Calculations on hexagonal Hg2La in #191 with PBEsol yield a density of 11.86 g/cm³, a mean distance to the nearest neighbour of 3.054 Å, a lattice constant a of 5.011 Å, a lattice constant c of 3.476 Å and a mean distance from the La site to its 14 nearest neighbours of 3.390 Å. In the lab, it shows a = 4.95, c = 3.63 Å (C32).
Calculations on a sheet of TiTe2 with rSCAN (remark: doubtful: it includes the strain energy of another functional's geometry) yield a formation energy of -0.79 eV per atom.
Calculations on cubic InRu2W in #225 (on the lattice of WRu2Al) with WC yield a density of states within about 0.2 eV of the Fermi level of 1.056 states/eV per atom and a mean Fermi velocity of 2.414 10⁵ m/s.
With GW (G₀W₀@PBEsol), we obtain for wurtzite BeO a theoretical band gap of 10.39 eV. In the lab, it shows a band gap of 10.59 eV (ground-state structure, not zinc-blende; at Γ).
With AFQMC on cohesion (with the RPA's size correction), we obtain for trigonal AlGeHSr in #156 a cohesive energy by AFQMC of 3.48 eV per atom and a share of the cohesive energy that comes from correlation of 37 %.
Calculations on a 2D sheet of orthorhombic Ge2SSe in #26 (3 layers) with rVV10 yield a cleavage energy of 0.54 J/m².
Calculations on IrO2 in P42/mnm (-2.25% biaxial strain in the (100) plane) with MACE-MPA-0 (machine-learned potential) yield a volume of 11.0 Å³ per atom. In the lab, unstrained IrO2 (P42/mnm) shows a volume of 10.68 Å³/atom (diffraction).
With HSE06@PBE, we obtain for CdCl2-type Br2Cd (at 2 GPa) a theoretical smallest direct gap of 3.978 eV. In the lab, Br2Cd (R-3m) at ambient pressure shows a band gap of 4.47 eV.
Calculations on alpha-AlF3 in #167 (+1.5% biaxial strain in the (0001) plane) with PET-OMat-S (machine-learned potential) yield a mean lattice thermal conductivity at 300 K of 14.26 W/(m K), a lattice thermal conductivity across the c axis at 300 K of 13.68 W/(m K), a lattice thermal conductivity along the c axis at 300 K of 15.42 W/(m K) and a mean lattice thermal conductivity at 300 K with a single isotope of each element of 14.26 W/(m K). When AlF3 (phase not stated) is measured, the thermal conductivity is 0.31 W/(m K) (cross-plane, 0.194-0.544 um film on sapphire).
Calculations on A15 SbTa3 with anisotropic Eliashberg theory in PBEsol yield a superconducting temperature by anisotropic Eliashberg theory of 0.0 K. In the lab, it shows a superconducting temperature of 0.72 K (A15).
Calculations on hexagonal B3FKN3 in #174 with HSE06 yield a theoretical least direct gap of 6.04 eV.
Calculations on W5Mo3 in R32 with PBEsol yield a lattice constant a of 7.100 Å, a lattice constant c of 8.692 Å, a density of 15.85 g/cm³ and a mean distance to the nearest neighbour of 2.583 Å.